DFT results

Formula & Space group & experiment & Theory & Remark & Result \\
\hline
ordered In$_{0.5}$Ga$_{0.5}$N & I-42d, No. 122 & In0.5Ga0.5N (alloy, wurtzite, P63mc): band gap = 1.75 eV (film, 295 K, optical absorption) & HSE06 & - & computed E$_{g}$^dir 1.50 eV \\
rhombohedral CeK₂CsI₆ & R3 & - & HSE06 & - & computed E$_{g}$^dir 4.40 eV \\
Sr$_{2}$SnSe$_{5}$ & P2$_{1}$2$_{1}$2, No. 18 & - & PBE0 & - & computed E$_{g}$^dir 2.59 eV \\
cubic BaTiO$_{3}$ & Pm-3m, No. 221 & band gap = 3.41 eV (thermal gap from high-temperature equilibrium conductivity (above 600 C), conductivity minimum vs PO2) & GW (G0W0@r2SCAN) & - & computed E$_{g}$^dir 3.45 eV; QP weight at the VBM 0.73; quasiparticle renormalization factor Z at the CBM 0.74; computed E$_{gap}$ with SO coupling 3.28 eV; computed lowest direct bandgap including spin-orbit interaction 3.39 eV \\
C$_{7}$H$_{5}$NdO$_{7}$S & P-1, No. 2 & - & HSE06 & 4f levels left out & computed E$_{g}$^dir 4.41 eV \\
KInSb$_{4}$ & C2, No. 5 & - & HSE06 & - & computed E$_{g}$^dir 1.64 eV \\
Zn3PBr2F & Pm & - & HSE06 & - & computed E$_{g}$^dir 2.80 eV; computed E$_{gap}$ with SO coupling 2.80 eV \\
GaHSe & Cm & - & HSE06 & - & computed E$_{g}$^dir 2.90 eV; computed E$_{gap}$ with SO coupling 2.80 eV \\
Rb$_{6}$BaI$_{8}$ & Fm-3m, No. 225 & - & HSE06 & - & computed E$_{g}$^dir 5.05 eV; computed E$_{gap}$ with SO coupling 4.71 eV; computed lowest direct bandgap including spin-orbit interaction 4.71 eV \\
BiSbF$_{7}$ & P1, No. 1 & - & HSE06 & - & computed E$_{g}$^dir 5.81 eV; computed E$_{gap}$ with SO coupling 5.23 eV; mass density 4.42 g/cm^3; decomposition energy ΔE$_{d}$ (compound minus competing phases) -2 meV per atom \\
NiGa$_{2}$Se$_{4}$ & P1, No. 1 & - & HSE06 & - & computed E$_{g}$^dir 1.97 eV \\
Ca$_{2}$CuIrO$_{6}$ & C2/m, No. 12 & - & HSE06 & - & computed E$_{g}$^dir 1.45 eV \\
InSiSe$_{3}$ & P-31m, No. 162 & - & HSE06 & - & computed E$_{g}$^dir 2.11 eV; computed E$_{gap}$ with SO coupling 1.62 eV \\
C$_{5}$H$_{5}$NOS & Pna2$_{1}$, No. 33 & - & HSE06 & - & computed E$_{g}$^dir 4.09 eV; computed E$_{gap}$ with SO coupling 3.96 eV \\
In2AlP3 & Cmc21 & - & HSE06 & - & computed E$_{g}$^dir 2.26 eV; computed E$_{gap}$ with SO coupling 2.24 eV \\
PdAu2F8 & P21/c & - & HSE06 & - & computed E$_{g}$^dir 3.39 eV \\
CaCuP & P6$_{3}$/mmc, No. 194 & - & HSE06 & - & computed E$_{g}$^dir 1.35 eV \\
MgSc2SnO6 & R3 & - & r²SCAN & - & computed E$_{g}$^dir 4.55 eV; computed E$_{gap}$ with SO coupling 4.55 eV \\
Ca2ZrO4 & Pbca & - & HSE06 & - & computed E$_{g}$^dir 5.66 eV \\
MnInCr$_{2}$O$_{6}$ & P1, No. 1 & - & r2SCAN+U & - & computed E$_{g}$^dir 1.12 eV \\
Ag$_{2}$PdPtS$_{4}$ & P2/m, No. 10 & - & HSE06 & - & computed E$_{g}$^dir 1.44 eV; mass density 6.68 g/cm^3 \\
HgGaAlS4 & I-4 & - & HSE06 & - & computed E$_{g}$^dir 3.00 eV; computed E$_{gap}$ with SO coupling 2.99 eV; computed lowest direct bandgap including spin-orbit interaction 2.99 eV \\
Ni$_{3}$TeO$_{6}$ & R3, No. 146 & band gap = 2.6 eV (single crystal, optical transmittance) & r2SCAN+rVV10 & - & computed E$_{g}$^dir 1.76 eV \\
Sc$_{2}$SeS$_{2}$ & Immm, No. 71 & - & HSE06 & - & computed E$_{g}$^dir 2.58 eV \\
CuMg$_{2}$TeO$_{6}$ & P1, No. 1 & - & r2SCAN+U & - & computed E$_{g}$^dir 2.19 eV; computed E$_{gap}$ with SO coupling 2.14 eV \\
UTeO$_{5}$ & Pbcm, No. 57 & - & HSE06 & - & computed E$_{g}$^dir 3.99 eV; computed E$_{gap}$ with SO coupling 3.64 eV; computed lowest direct bandgap including spin-orbit interaction 3.66 eV \\
MgTaF$_{6}$ & P-1, No. 2 & - & HSE06 & - & computed E$_{g}$^dir 2.39 eV \\
CsSbS2 & P21/c & - & r2SCANh & - & computed E$_{g}$^dir 2.83 eV \\
Mg$_{2}$MnTe$_{3}$ & Cc, No. 9 & - & HSE06 & - & computed E$_{g}$^dir 3.31 eV; computed E$_{gap}$ with SO coupling 3.04 eV \\
Sc$_{2}$MoO$_{6}$ & P4$_{2}$/mnm, No. 136 & - & HSE06 & - & computed E$_{g}$^dir 3.08 eV \\
KMnCl$_{3}$ & Pnma, No. 62 & - & HSE06 & - & computed E$_{g}$^dir 4.98 eV \\
VO & C2/m, No. 12 & - & r2SCAN+U & - & computed E$_{g}$^dir 2.57 eV \\